Computed values

ZnO, -1% uniaxial strain along [0001]; PET-OMAD-S+D3(BJ) (machine-learned potential); average κL at 300 K: 41.35 W/m·K; κph(300 K) perpendicular to the c axis: 38.72 W/m·K; phonon thermal conductivity along the c-axis at 300 K: 46.62 W/m·K; mean phonon thermal conductivity κph at 300 K, excluding phonon-isotope scattering: 45.92 W/m·K; vs experiment: unstrained ZnO (P63mc): thermal conductivity 54 W/(m K) (300 K, handbook value), thermal conductivity 54 W/(m K) (single crystal, along c, 300 K); unstrained ZnO (wurtzite, P63mc): thermal conductivity 60 W/(m K) (in the basal plane)
antifluorite Na2Te, at 3 GPa; PET-OMAD-S (machine-learned potential); average κL at 300 K: 5.875 W/m·K; mean phonon thermal conductivity κph at 300 K, excluding phonon-isotope scattering: 5.988 W/m·K
Zr2N2S in P-3m1, at 4 GPa; PET-OMAD-S (machine-learned potential); average κL at 300 K: 23.34 W/m·K; κph(300 K) perpendicular to the c axis: 28.22 W/m·K; phonon thermal conductivity along the c-axis at 300 K: 13.59 W/m·K; mean phonon thermal conductivity κph at 300 K, excluding phonon-isotope scattering: 25.00 W/m·K
ordered Ge0.125Si0.875 in No. 115; PET-OMat-S (machine-learned potential); average κL at 300 K: 61.18 W/m·K; κph(300 K) perpendicular to the c axis: 70.76 W/m·K; phonon thermal conductivity along the c-axis at 300 K: 42.02 W/m·K; mean phonon thermal conductivity κph at 300 K, excluding phonon-isotope scattering: 67.30 W/m·K